The ionization energy is 3.89 eV for cesium and 5.21 eV for barium.